{"compound": "manganese platinum sulfide (Mn3PtS8)", "space_group": "R-3m", "method": "r2SCAN+rVV10", "Curie-Weiss temperature θ_CW [K]": 44}
{"compound": "yttrium manganese gallium sulfide (Y3MnGaS7)", "space_group": "P6_3", "method": "DFT (r2SCAN)", "Curie-Weiss temperature θ_CW [K]": -397}
{"compound": "NiSe2O5", "space_group": "C2/c", "method": "r2SCAN+U+rVV10", "Curie-Weiss temperature θ_CW [K]": -11}
{"compound": "intermetallic Ti4NiAu", "space_group": "P4/mmm", "method": "DFT (r2SCAN)", "Curie-Weiss temperature θ_CW [K]": -47, "total magnon bandwidth W_mag [meV]": 117}
{"compound": "potassium cobalt bromide (K2CoBr4)", "space_group": "P2_1/m", "method": "r2SCAN+U+rVV10", "Curie-Weiss temperature θ_CW [K]": -6.4}
{"compound": "AgP2F12", "space_group": "P-1", "method": "r2SCAN+rVV10", "Curie-Weiss temperature θ_CW [K]": 6.2}
{"compound": "Cu5AsBr12", "space_group": "C2/m", "method": "r2SCAN+U+rVV10", "remark": "Some of its fitted couplings may be false, so none of these values can be relied on", "Curie-Weiss temperature θ_CW [K]": -2.2}
{"compound": "potassium gadolinium chloride (KGdCl4)", "space_group": "P-1", "method": "r2SCAN+rVV10", "Curie-Weiss temperature θ_CW [K]": -0.19}
{"compound": "MnCaGe2O7", "space_group": "C2", "method": "r2SCAN+U", "Curie-Weiss temperature θ_CW [K]": 8.3}
{"compound": "aluminum ruthenium fluoride (AlRuF6)", "space_group": "R-3", "method": "DFT (r2SCAN)", "Curie-Weiss temperature θ_CW [K]": -0.17}
{"compound": "gadolinium zirconium oxide (Gd4Zr3O12)", "space_group": "P1", "method": "DFT (r2SCAN)", "Curie-Weiss temperature θ_CW [K]": -13}
{"compound": "C14H12MnN2O6", "space_group": "P21/c", "method": "r2SCAN+rVV10", "Curie-Weiss temperature θ_CW [K]": -29}
{"compound": "barium titanium vanadium sulfide (Ba2TiVS6)", "space_group": "P-3m1", "method": "DFT (r2SCAN)", "Curie-Weiss temperature θ_CW [K]": -159}
{"compound": "intermetallic V3Ag", "space_group": "Cmmm", "method": "DFT (r2SCAN)", "remark": "With all its spins parallel, the crystal lies 2.5 meV per spin above this order in r2SCAN, which is far less than in the model. So its spins don't follow the model, and none of these values can be relied on", "Curie-Weiss temperature θ_CW [K]": -212}
{"compound": "PdAgAs2O7", "space_group": "C2", "method": "DFT (r2SCAN)", "Curie-Weiss temperature θ_CW [K]": -80}
{"compound": "VSbO4", "space_group": "I4_1md", "method": "DFT (r2SCAN)", "Curie-Weiss temperature θ_CW [K]": 139}
{"compound": "cobalt scandium oxide (CoSc2O4)", "space_group": "Fd-3m", "method": "r2SCAN+U", "Curie-Weiss temperature θ_CW [K]": -18}
{"compound": "titanium vanadium selenide (TiV2Se4)", "space_group": "C2/m", "method": "DFT (r2SCAN)", "Curie-Weiss temperature θ_CW [K]": -418}
{"compound": "potassium cerium cobalt oxide (K2Ce2CoO6)", "space_group": "C2/m", "method": "r2SCAN+U", "Curie-Weiss temperature θ_CW [K]": -0.95}
{"compound": "Ba6PtRu2O12Cl2", "space_group": "P-3m1", "method": "DFT (r2SCAN)", "Curie-Weiss temperature θ_CW [K]": -47}
{"compound": "lanthanum cobalt aluminum carbide (La2Co2AlC)", "space_group": "Immm", "method": "DFT (r2SCAN)", "remark": "The state that began with all its spins parallel has lost its moments, and lies 13 meV per spin above this order in r2SCAN, which is far less than parallel spins do in the model. So its spins don't follow the model, and none of these values can be relied on", "Curie-Weiss temperature θ_CW [K]": -159}
{"compound": "iron zirconium bromide (FeZrBr6)", "space_group": "C2/c", "method": "r2SCAN+U+rVV10", "Curie-Weiss temperature θ_CW [K]": -4.6}
{"compound": "Sc3Mg2In", "space_group": "P-3m1", "method": "DFT (r2SCAN)", "Curie-Weiss temperature θ_CW [K]": 16}
{"compound": "sodium gadolinium sulfide (NaGdS2)", "space_group": "R-3m", "method": "DFT (r2SCAN)", "Curie-Weiss temperature θ_CW [K]": -11, "expt.": "Curie-Weiss temperature -1.9 K (from the magnetic susceptibility, on a powder)"}
{"compound": "cobalt tantalum sulfide (CoTa2S6)", "space_group": "C2/m", "method": "r2SCAN+rVV10", "Curie-Weiss temperature θ_CW [K]": 112}
{"compound": "C18H34MnN4O14", "space_group": "P-1", "method": "r2SCAN+rVV10", "Curie-Weiss temperature θ_CW [K]": -0.16}
{"compound": "rubidium chromium selenide (RbCr3Se3)", "space_group": "P6_3/m", "method": "DFT (r2SCAN)", "Curie-Weiss temperature θ_CW [K]": -1460, "fastest spin-wave speed [km/s]": 74, "minimum spin-wave velocity [km/s]": 9.7}
{"compound": "MnCl2·2H2O", "space_group": "C2/m", "method": "r2SCAN+U+rVV10", "Curie-Weiss temperature θ_CW [K]": -14, "expt.": "Curie-Weiss temperature -7.5 K (monoclinic)"}
{"compound": "SnRuSbO6", "space_group": "P42nm", "method": "DFT (r2SCAN)", "Curie-Weiss temperature θ_CW [K]": -1.8}
{"compound": "KCr(C2O4)2·2H2O", "space_group": "C2/m", "method": "r2SCAN+U", "Curie-Weiss temperature θ_CW [K]": -0.84}
{"compound": "actinium scandium iridium oxide (AcScIrO6)", "space_group": "P312", "method": "DFT (r2SCAN)", "Curie-Weiss temperature θ_CW [K]": -136}
{"compound": "SrTiVO5", "space_group": "C2/c", "method": "r2SCAN+U", "Curie-Weiss temperature θ_CW [K]": 7.6}